1. Ba2H2ICl in P4mm: r2SCAN meta-GGA optical dielectric constant 3.68
2. cubic diamond (C), -0.8% uniaxial deformation along [001]: PBE0 computed E_g 5.8 eV; vs lab value: unstrained C (diamond, Fd-3m): band gap = 5.45 eV (298 K)
3. Yb₃SiO(121) slab in #62: r²SCAN+rVV10 surface energy 1.3 J m-2
4. BaBiO₂Cl in #63, at the lattice parameters of PbBiO₂Cl: DFT-LDA lowest zone-center optical phonon frequency (negative if imaginary) 76.84 cm-1
5. ZrWN in #156: DFT (PBEsol) (remark: doubtful) phonon-limited basal-plane resistivity at room temperature 20.68 μΩ cm, phonon resistivity ρ_ph parallel to c at room temperature 15.86 μΩ cm, λ 0.422, electronic mean free path at room temperature 7.290 nm
6. Sc₆AlSn in #187: DFT (PBE) calculated density 3.85 g/cm^3, energy above the lowest-energy combination of other phases 5 meV per atom, atomization energy per atom 4.27 eV/atom, total DOS at the Fermi energy 1.30 per eV per atom
7. ScCO₃(OH) in #2: r²SCAN+D4 calculated density 2.19 g/cm^3, energy above the lowest-energy combination of other phases 55 meV per atom
8. ScHO in #109: r2SCAN meta-GGA calculated density 2.61 g/cm^3
9. RbBF₄ in #216: r²SCAN+rVV10 magnetization M 0.0 μ_B/atom
10. HgMgSe₂ in #160: DFT (PBEsol) atomic volume 28 Å³/atom
11. CaFeO3 in Imma, neutral O vacancy: r²SCAN+U M_tot(with vacancy) − M_tot(pristine) 2 Bohr magnetons
12. α-PbO2-type GeO₂: r2SCAN meta-GGA optical dielectric constant 4.11, wavenumber of the softest optical phonon 199 cm-1, maximum zone-center phonon frequency with LO-TO splitting 821 cm-1, wavenumber span over which the real part of the dielectric function ε_1 is negative, within 770 to 1250 cm⁻¹ 21 cm-1; vs lab value: GeO2 (P42/mnm): electronic permittivity = 4.4 (along c)